Simulation summary

| Compound | Space group | System | Functional | Remark | Result | measured |
|---|---|---|---|---|---|---|
| Pd<sub>2</sub>CuSn | Pmmm, #47 | - | r²SCAN | - | volume 15.5 Å³ per atom | - |
| LaZnTl | P6<sub>3</sub>/mmc, #194 | - | r²SCAN | metallic, and in good metals electrons carry most of the heat | bulk over shear modulus 1.45; longitudinal sound speed 3.64 km/s; transverse sound speed 2.18 km/s; mean sound speed 2.41 km/s; Debye temperature 242 K; minimum lattice thermal conductivity 0.50 W/(m K) | - |
| Y<sub>2</sub>IrAg | P4/mmm, #123 | - | r²SCAN | - | theoretical band gap with spin-orbit coupling 0.00 eV | - |
| CsPbCO3F | P-6m2 | - | HSE06 | - | theoretical smallest direct gap 5.064 eV | - |
| SiGe(110) covered by Ni<sub>3</sub>Si | - | - | r²SCAN | - | interface energy 0.96 J/m² | - |
| wurtzite MgSe | P63mc | - | r2SCAN+rVV10 | - | volume 26.1 Å³ per atom | - |
| TaCo<sub>4</sub>Ga<sub>3</sub> | I4/mmm, #139 | - | r²SCAN | - | site moments (Ta) -0.13 μB; site moments (Co) 0.84 μB | - |
| Al5C3N | P63/mmc | B on C's site, site 2a at 0 0 0 | HSE06 | further charges may be stable | transition level above valence band (0/-1) 0.40 eV; transition level below conduction band (0/-1) 1.91 eV | - |
| ZnAl<sub>2</sub>SeTe<sub>3</sub> | P1, #1 | -2.25% uniaxial strain along [001] | r²SCAN | - | theoretical smallest direct gap 2.126 eV | - |
| CuNbMo<sub>14</sub> | Cmmm, #65 | - | MACE-MPA-0 (machine-learned potential) | without LO-TO splitting | top optical phonon 236 cm⁻¹ | - |
| Sr<sub>2</sub>Pt<sub>3</sub>ZnGe<sub>4</sub> | P-4m2, #115 | - | MS1 | - | energy of formation -0.76 eV per atom | - |
| GeAs<sub>2</sub>Se<sub>2</sub> glass | - | - | r2SCAN+rVV10 | a learned potential made the glass | harmonic heat capacity (100 K) 0.219 J/(g K); harmonic heat capacity (150 K) 0.267 J/(g K); harmonic heat capacity (200 K) 0.290 J/(g K); harmonic heat capacity (250 K) 0.303 J/(g K); harmonic heat capacity (300 K) 0.310 J/(g K); harmonic heat capacity (400 K) 0.317 J/(g K) | - |
| P-3m1 SrZn<sub>2</sub>P<sub>2</sub>(10-11)/P-3m1 La<sub>2</sub>O<sub>2</sub>Se(01-11) | - | - | r2SCAN+rVV10 with HSE06 band edges | - | valence offset (film less substrate) 1.66 eV; conduction offset (film less substrate) -0.155 eV | - |
| CsTlPuO4 | Imma | - | HSE06 | - | theoretical band gap 2.38 eV | - |
| Ca<sub>2</sub>ZnH<sub>3</sub>O<sub>3</sub>F<sub>3</sub> | Cm, #8 | - | SevenNet-0+D3(BJ) (machine-learned potential) | - | elastic Debye temperature 292.1 K | - |
| MnAg<sub>2</sub>Au<sub>8</sub> | C2/m, #12 | - | r2SCAN+SOC | - | spin magnetisation 0.28 T | - |
| Co0.5Pd1.5MnAl | Fm-3m | random alloy | r²SCAN | - | mixing energy -0.8 meV/atom; interaction parameter -0.008 eV per shared site; net spin moment 1.25 μB/atom; density 8.08 g/cm³; volume above Vegard's law 1.7 % | - |
| Ba<sub>3</sub>W<sub>2</sub>O<sub>9</sub> | R-3c, #167 | at 300 K | r²SCAN | - | lattice thermal conductivity (a) 1.4 W/(m K); lattice thermal conductivity (b) 1.4 W/(m K); lattice thermal conductivity (c) 1.7 W/(m K) | - |
| Bi3ScO7 | C2221 | holes | HSE06+SOC | - | Seebeck coefficient at 600 K (doping 1e+18 per cm³) -87 μV/K; Seebeck coefficient at 600 K (doping 1e+19 per cm³) -58 μV/K; Seebeck coefficient at 600 K (doping 1e+20 per cm³) 144 μV/K; Seebeck coefficient at 600 K (doping 1e+21 per cm³) 119 μV/K | - |
| Y<sub>3</sub>BiS<sub>6</sub> | P2<sub>1</sub>/m, #11 | Ca<sub>Bi</sub> defect | the study of a defect in HSE06 (with r2SCAN's lattice and size correction) | - | defect's donor level by HSE06, below the conduction-band bottom 1.80 eV; defect's acceptor level by HSE06, above the valence-band top 0.81 eV; defect's deepest level by HSE06, from the nearer band edge 0.81 eV | - |
| CaTiPt<sub>2</sub>In | I-4m2, #119 | - | HSE06 | - | density of states within about 0.2 eV of the Fermi level 0.730 states/eV per atom; elastic constant C11 96.26 GPa; elastic constant C12 115.7 GPa; elastic constant C13 100.8 GPa; elastic constant C33 192.4 GPa; elastic constant C44 16.81 GPa | - |
| KNbS<sub>2</sub> | P6<sub>3</sub>/mmc, #194 | holes | HSE06+SOC | - | highest power factor over relaxation time (600 K) 19 ×10¹⁰ W/(m K² s); highest power factor over relaxation time (900 K) 35 ×10¹⁰ W/(m K² s) | - |
| W2B | I4/mcm | +1.5% biaxial strain in the (110) plane | PET-OMAD-S (machine-learned potential) | - | volume 12.4 Å³ per atom | unstrained W2B (I4/mcm): volume = 12.26 Å³/atom (diffraction) |
| SrZn<sub>3</sub>O<sub>4</sub> | Pm-3m, #221 | - | PBEsol | - | lowest optical phonon at the zone centre (negative if imaginary) -183.9 cm⁻¹ | - |
| ScFeRu2 | Fm-3m | - | r²SCAN | - | net moment 0.00 μB per atom | - |
| WMo<sub>3</sub>Se<sub>2</sub>S<sub>6</sub> | P3m1, #156 | - | r2SCAN+rVV10 | without LO-TO splitting | top optical phonon 468 cm⁻¹ | - |
| Fe<sub>7</sub>Co(0 1 3) surface | Immm, #71 | terminated by Fe over Fe, Fe and Co and, on the other side, terminated by Fe over Fe, Fe, Fe and Co | r²SCAN | - | mean surface energy 2.57 J/m²; mean tensile surface stress averaged over directions 2.1 N/m | - |
| P-4m2 InGaSb<sub>2</sub>(112) [zincblende (110)]/P6<sub>3</sub>/mmc Sc<sub>2</sub>O<sub>2</sub>S(0001) junction | - | - | r2SCAN+rVV10 | - | work of separation 0.257 J/m²; shortest distance across 2.41 Å; interface dipole 0.135 eV | - |
| BaAgTe<sub>2</sub>Se<sub>4</sub> | I-42m, #121 | - | r2SCAN+rVV10 | - | mean Bader basin volume (Ag) 21.4 Å³; mean Bader basin volume (Ba) 27.0 Å³; mean Bader basin volume (Te) 30.1 Å³; mean Bader basin volume (Se) 29.4 Å³ | - |
| Sc6Ni3Bi4 | P-4m2 | - | r2SCAN+rVV10 | - | shear modulus 52 GPa; Young's modulus 130 GPa | - |
| AgCuCdGeSe<sub>2</sub>S<sub>2</sub> | C2, #5 | - | PBE0-1/3 | - | theoretical band gap 2.47 eV | - |
| Sc<sub>2</sub>CuGe<sub>2</sub> | C2/m, #12 | - | MACE-MPA-0 (machine-learned potential) | - | energy of formation -0.69 eV per atom | - |